Simulation summary

Q: What does r2SCAN give for In6Sn5 (C2/m, No. 12)?
A: The DOS(EF) (with SOC) is 0.44 per eV per atom.

Q: What does r2SCAN give for half-Heusler HfCoAs?
A: The Hf root mean square displacement (1D RMSD) at 298 K is 0.057 angstrom, the Co root mean square displacement (1D RMSD) at 298 K is 0.061 angstrom and the As root mean square displacement (1D RMSD) at 298 K is 0.061 angstrom.

Task: estimate the HSE06 result for NbMoCu2Al4 (P-4m2, No. 115).
Answer: electronic density of states near the Fermi level (within about 0.2 eV) 0.407 states/eV per atom

Q: What does r²SCAN + SOC give for holes in Mg4CdSe5 (P3m1)?
A: The thermoelectric power (TEP) at 600 K with doping of 1e+18 per cubic centimetre is 502 uV/K, the thermoelectric power (TEP) at 600 K with doping of 1e+19 per cubic centimetre is 309 uV/K, the thermoelectric power (TEP) at 600 K with doping of 1e+20 per cubic centimetre is 156 uV/K and the thermoelectric power (TEP) at 600 K with doping of 1e+21 per cubic centimetre is 53 uV/K.

Task: estimate the PET-OMAD-S (machine-learned potential) result for LuYTl6 (P4/mmm, No. 123).
Answer: formation enthalpy -0.3 eV atom⁻¹

Q: What does r2SCAN give for Lu3Ru2Al (P4/mmm, No. 123) (-2.4% biaxial strain parallel to (001))?
A: The lattice constant a is 3.301 angstrom, the cell parameter along the c axis is 10.51 angstrom, the density ρ is 10.93 g/cm³, the mean nearest-neighbour distance is 2.868 angstrom, the distance from ruthenium to the closest atom in its first coordination shell is 2.813 angstrom and the distance from Ru to its farthest first-shell neighbor is 2.890 angstrom.

Task: estimate the r²SCAN+rVV10 result for ZrSeS (P21/m).
Answer: net magnetic moment μ 0.0 μ_B/atom

Q: What does r2SCAN give for SrMg5Si3 (Cmcm, No. 63)?
A: The volume per atom is 23 Å³ per atom.

Q: What does r2SCAN give for Ba2MgTe3O12 (R-3m, No. 166)?
A: The shear modulus μ is 51.3 GPa, the E-modulus is 128 GPa, the negative ratio of transverse to axial strain is 0.25, the density ρ is 5.53 g/cm³, the bulk modulus of elasticity is 84.2 GPa and the universal elastic anisotropy (AU) is 1.4.

Task: estimate the HSE06 result for HfGeO4 (I-4m2) (remark: doubtful: it includes the strain energy of another functional's geometry).
Answer: formation enthalpy -2.6 eV atom⁻¹

Q: What does BLYP give for Zn2P2S6 (C2/m, No. 12) (remark: it relaxed far from the starting structure)?
A: The formation enthalpy is -0.4 eV atom⁻¹.

Task: estimate the r2SCAN result for cubic DyH2.
Answer: reflectance dip wavelength 680 nm and minimum reflectance of the dip 1 %

Task: estimate the r²SCAN+rVV10 result for C17H14ClIO2S (P-1).
Answer: I quadrupolar coupling magnitude 1801 MHz, position of the highest-frequency peak in the iodine NQR spectrum 540 MHz, Vzz(Cl) 34.7 ×10²¹ V/m², Cl-site field-gradient asymmetry parameter 0.11, Cl quadrupolar coupling magnitude 68.6 MHz and position of the highest-frequency peak in the chlorine NQR spectrum 34.4 MHz

Task: estimate the HSE06 result for CaMn2O2(PO4)2 (Fddd, No. 70).
Answer: max. abs. magnetic moment per Mn atom (within atomic spheres) 2.33 μ_B

Q: What does r2SCAN give for W5Cr (P4/mmm, No. 123) (at the lattice parameters of V5Cr)?
A: The mean nearest-neighbour distance is 2.545 angstrom and the mean radius of the first coordination shell around the tungsten site is 2.655 angstrom.

Q: What does r2SCAN give for CaY2ScSe4 (P2/m, No. 10)?
A: The bare Drude plasma energy is 4.60 eV, the smallest principal Drude plasma energy ħω_p is 4.33 eV, the lowest volume plasmon energy Ep is 2.29 eV, the transparency bandwidth above the plasmon resonance is 0.91 eV, the localized surface plasmon resonance quality factor −ε1/ε2 at 633 nm is 1.4 and the percentage of solar radiation absorbed by an opaque slab is 42 %.

Q: What does HSE06 give for Cs2LiTlBr6 (Fm-3m, No. 225)?
A: The calculated VBM–CBM gap is 1.6 eV.

Task: estimate the r2SCAN result for Ba2Ti3Ta4O18 (P2_1/c, No. 14).
Answer: m*_DOS (electrons) 1.7 m_e, effective conduction band density of states (300 K) 5.8e+19 cm^-3, energy separation between the two lowest conduction bands 0.08 eV, mh 11 m_e, DOS effective mass m*_DOS (holes) 11 m_e and 300 K effective density of valence-band states NV 9.7e+20 cm^-3

Task: estimate the TPSS result for Ir2Ni4Al2C (P4/mmm, No. 123).
Answer: spectral reflectance at 589 nm 57.87 %, n(589 nm) 2.711, extinction coefficient at 589 nm 3.459, n(193 nm) 2.209 and extinction coefficient at 193 nm 1.831

Task: estimate the r²SCAN+rVV10 result for AgAu2GeSe4 (I222).
Answer: ε2^inter(0.5 eV) 20, ε2^inter(0.75 eV) 9.3, ε2^inter(1 eV) 3.9, ε2^inter(1.25 eV) 0.85, ε2^inter(1.5 eV) 1.4 and ε2^inter(2 eV) 2.0

Q: What does r²SCAN+rVV10 give for ZrVS4 (C2/m)?
A: The magnetic polarization J is 0.096 T and the spin polarisation P(EF) is 99 %.

Task: estimate the r2SCAN result for YNi3P2 (C2/m, No. 12).
Answer: Vzz(Y) -2.27 ×10²¹ V/m² and Y-site field-gradient asymmetry parameter 0.57

Q: What does r²SCAN with HSE06 band edges give for K_In in cubic In2O3 (site at 0 0 0, multiplicity 8, Wyckoff letter a)?
A: The zero-phonon line for electron capture in charge state -1 is 1.15 eV, the reorganization energy for electron capture by the q = -1 defect is 0.88 eV, the mean phonon energy ħω for electron capture at q = -1 is 47 meV, the S (Huang–Rhys, lower bound) for e⁻ capture at q = -1 is 18.7 and the configuration-coordinate crossing-point barrier for electron capture by the -1 charge state is 0.02 eV.

Task: estimate the r²SCAN+rVV10 with HSE06 band edges result for V_Ge in AgInGeTe4 (I-4, No. 82) (remark: further charges may be stable).
Answer: emission linewidth at 300 K for hole capture by the -1 charge state 0.28 eV

Task: estimate the r2SCAN result for Hf6BAs2 (P-62m, No. 189).
Answer: As 4p electron count per atom (filled states) 3.7 and occupied As 4p band centre relative to EF -4.47 eV

Q: What does r²SCAN+rVV10 give for Ba2PH (P2_1/c, No. 14)?
A: The elastic constant C11 is 45.8 GPa, the elastic constant C12 is 29.4 GPa, the elastic constant C13 is 16.2 GPa, the elastic constant C22 is 73.4 GPa, the elastic constant C23 is 22.0 GPa and the elastic constant C33 is 52.8 GPa.

Task: estimate the r2SCAN result for FeBe2 (Fd-3m).
Answer: net magnetic moment μ 0.7 μ_B/atom
In the lab, FeBe2 (P63/mmc) shows a saturation moment per atom of 0.65 μB (magnetization).

Task: estimate the r²SCAN+rVV10 result for BaAg2GeSe2S2 (C2, No. 5).
Answer: nearest-neighbour Ge–S distance 2.22 angstrom, nearest-neighbour Ge–Se distance 2.36 angstrom, nearest-neighbour Ag–S distance 2.49 angstrom and nearest-neighbour Ba–S distance 3.30 angstrom

Task: estimate the LDA result for C10H4I2N4S4 (P2_1/c, No. 14) (remark: doubtful: it includes the strain energy of another functional's geometry).
Answer: formation enthalpy 0.1 eV atom⁻¹

Task: estimate the r2SCAN result for TiFeRuSi (F-43m).
Answer: strongest infrared line wavenumber 285 1/cm, intensity of the strongest IR band 5234 km/mol, total infrared intensity 6232 km/mol and wavenumber of the highest-lying longitudinal polar phonon 407 1/cm

Q: What does r2SCAN give for the 193Ir Mössbauer parameters of LaIrGa2 (P2_1/m, No. 11)?
A: The iridium isomer shift referenced to metallic iridium is 0.69 mm/s.

Task: estimate the HSE06 result for CuNiInF6 (P-31c, No. 163).
Answer: max. abs. magnetic moment per Ni atom (within atomic spheres) 1.75 μ_B